DFT results

Formula; Symmetry; Case; Method; Result; lab value
V2Rh9Pt; P4/mmm; -; r²SCAN; states at the Fermi level 0.84 per eV per atom; -
monoclinic CdAg2SiTeS3; No. 8; at 300 K; r²SCAN; "frequency below which heat is carried in 100 nm grains (50%) 26 cm-1; frequency below which heat is carried in 100 nm grains (90%) 94 cm-1"; -
orthorhombic Al4SnTe7 (aluminum tin telluride); No. 31; -; r²SCAN+rVV10; bulk modulus 21 GPa; -
α-gallium fluoride; -; -; r²SCAN; "mean linear thermal expansion at 300 K 19.1 ppm/K; fully quasi harmonic thermal expansion at 300 K 21.0 ppm/K; mean Gruneisen parameter at 300 K 0.67; thermal pressure at 300 K 1.9 MPa/K; zero point swelling 1.29 % of volume; volume at 300 K 11.79 Å³/atom"; volume 11.77 Å³/atom (293 K, diffraction)
SmMoO4; C2/c; -; r²SCAN+U; "electron density of states mass 1.2 m_e; effective density of conduction states at 300 K 3.4e+19 per cm³; distance to the next conduction band of its spin 0.81 eV; hole mass 13 m_e; hole density of states mass 13 m_e; effective density of valence states at 300 K 1.1e+21 per cm³"; -
CoP2O7; P21/c; -; r²SCAN+U; site moments (Co) 0.92 μB; -
DyPdBi; F-43m; at 300 K; r²SCAN; "median free path (heat carriers) 35 nm; median speed (heat carriers) 1.8 km/s; median lifetime (heat carriers) 15 ps"; -
tetragonal Sc-Rh-Ga compound Sc2RhGa; No. 123; -; r²SCAN; "electrons per atom (filled shells, Sc 3d) 1.8; band centre from the Fermi level (filled shells, Sc 3d) -2.19 eV; electrons per atom (filled shells, Rh 4d) 8.4; band centre from the Fermi level (filled shells, Rh 4d) -2.67 eV; electrons per atom (filled shells, Ga 4s) 1.2; band centre from the Fermi level (filled shells, Ga 4s) -6.81 eV"; -